First-principles data

tetragonal BiOCl
functional: r2SCAN+rVV10
mean atomic volume: 19 A^3/atom
measured: volume 18.59 Å³/atom (diffraction)

Na3Bi(AsO4)(BO3) (P21/m)
functional: r²SCAN
average partial charge on sodium by Bader partitioning: 0.89 e
average partial charge on bismuth by Bader partitioning: 1.98 e
average partial charge on boron by Bader partitioning: 2.39 e
average partial charge on arsenic by Bader partitioning: 2.78 e
average partial charge on oxygen by Bader partitioning: -1.40 e

Pb2Ti4O9F2(100) surface (C2/m, monoclinic)
functional: r2SCAN+rVV10
surface energy per unit area: 0.9 J m-2

ScMn2 (Cmcm, orthorhombic)
functional: r²SCAN
Sc 3d partial density of states at the Fermi level per eV per Sc atom: 0.85
Mn 3d partial density of states at the Fermi level per eV per Mn atom: 0.49